{"formula": "double perovskite La2LiSbO6", "xc": "G0W0 with spin-orbit coupling", "theoretical bandgap [eV]": 6.94}
{"formula": "calcium sulphate", "sg": "Cmcm", "xc": "hybrid DFT (HSE06)", "theoretical bandgap [eV]": 7.55}
{"formula": "NaCl-type scandium arsenide", "case": "-1% isotropic strain within the (001) plane", "xc": "DFT-PBE", "N(E) within ~0.2 eV of EF [states/eV per atom]": 0.135, "E_strain [meV atom⁻¹]": 2.946, "average in-plane stress (tensile positive) [GPa]": -2.281}
{"formula": "ZnNiCaSi2", "sg": "I4mm", "xc": "DFT (r2SCAN)", "crystallographic density Dx [g/cc]": 4.46, "energy relative to competing phases [meV atom⁻¹]": 121, "cohesive energy [eV per atom]": 3.91, "DOS at the Fermi level [per eV per atom]": 0.32}
{"formula": "strontium hydroxide", "sg": "Cmc21", "xc": "r²SCAN+rVV10", "crystallographic density Dx [g/cc]": 3.57, "energy relative to competing phases [meV atom⁻¹]": 69, "cohesive energy [eV per atom]": 4.41}
{"formula": "CuTm2O4", "sg": "Cmce", "xc": "DFT (r2SCAN)", "remark": "4f moments left out", "largest atom-resolved magnetic moment [Bohr magnetons]": 0.50, "net magnetization [T]": 0.00, "energy gain of the FM state over the most stable alternative spin configuration [meV per magnetic atom]": -105}
{"formula": "Mn3F8", "sg": "P-1", "xc": "r²SCAN+U fit to orders, Monte Carlo", "Curie point from a fit to magnetic orderings [K]": 81}
{"formula": "wurtzite ZnS", "sg": "P63mc", "case": "+2% biaxial strain in the (0001) plane", "xc": "revPBE+D3(BJ)", "volume [A^3/atom]": 20.3, "experiment": "unstrained ZnS (P63mc): volume = 19.81 Å³/atom (diffraction)"}